Simulation summary

## Fe4Co (I4/mmm)
DFT (r2SCAN) results
position of the reflectivity dip: 440 nm
dip reflectance: 50 %

## Hf3LaN4 (P63/mmc)
DFT (r2SCAN) results
volume: 13 A^3/atom

## chalcopyrite NaPN2 (I-42d)
r²SCAN+rVV10 results
volume: 11 A^3/atom
lab value: volume 10.78 Å³/atom (diffraction)

## Zr4NS5 (C2/m)
DFT (r2SCAN) results
E_form: -1.8 eV per atom

## KBPO4F (Cc), holes
HSE06 + SOC results
remark: The holes are so heavy that they may hop rather than move in bands, which the calculation assumes
thermoelectric power (TEP) at 600 K with doping of 1e+18 per cubic centimetre: 863 μV K⁻¹
thermoelectric power (TEP) at 600 K with doping of 1e+19 per cubic centimetre: 664 μV K⁻¹
thermoelectric power (TEP) at 600 K with doping of 1e+20 per cubic centimetre: 466 μV K⁻¹
thermoelectric power (TEP) at 600 K with doping of 1e+21 per cubic centimetre: 266 μV K⁻¹

## SnCu2BaSeS3 (P1)
r²SCAN+rVV10 and r²SCAN results
Fröhlich α (electrons): 0.699
polaronic binding energy of a conduction electron: 16 meV
polaron effective mass m*p (electron): 0.31 mₑ
valence-band Fröhlich constant: 1.31
polaron binding energy Ep (holes): 31 meV
polaron-renormalised hole mass: 0.91 mₑ

## LaFe4Al8 (P1)
DFT (r2SCAN) results
signed distance to the hull of all other phases (positive above): 22 meV per atom
atomisation energy per atom: 4.26 eV per atom
DOS(EF): 0.47 per eV per atom

## Hg9O2F14 (P-3)
r²SCAN+rVV10 results
volume: 15 A^3/atom

## Ga3Rh2Y3 (Cmcm)
DFT (r2SCAN) results
electronic density of states at the Fermi level N(EF): 0.56 per eV per atom

## NbKO3 (R-3)
DFT (r2SCAN) results
volume: 15 A^3/atom
lab value: NbKO3 (P4mm): volume 12.98 Å³/atom (diffraction)

## Tc2CoTlO8 (C2/m)
r²SCAN+U results
plasma energy: 0.59 eV
Fermi-surface rms average of vF: 1.02 ×10⁵ m/s
product of electrical resistivity ρ and carrier mean free path λ: 158 ×10⁻¹⁶ Ω m²
smallest intraband plasma frequency: 0.46 eV
max. plasma freq.: 0.72 eV
resistivity scaling figure of merit ρλ for the best axis: 115 ×10⁻¹⁶ Ω m²

## InSiS3 (C2/m), temperature: 600 K
r²SCAN+rVV10 results
wavenumber below which vibrational modes carry 50% of the heat current: 70 cm-1
wavenumber below which vibrational modes carry 90% of the heat current: 400 cm-1

## Sb2Si3S6 (I-43m)
a fit to the RPA's screening (on r²SCAN's bands) results
screening parameter: 1.22 Å⁻¹

## Bi2BaB4O10 (P21/c)
hybrid DFT (HSE06) results
calculated bandgap energy: 4.7 eV

## In2ZrBr2I4 (C2/m)
DFT (r2SCAN) results
calculated lowest direct bandgap: 1.986 eV

## Ti3RuPd4 (P4/mmm), (110) surface, 9.0 Å film
DFT (r2SCAN) results
average nearest-neighbor distance: 2.575 angstrom
geometric slab thickness excluding atomic radii: 6.720 angstrom
min. internuclear distance: 2.503 angstrom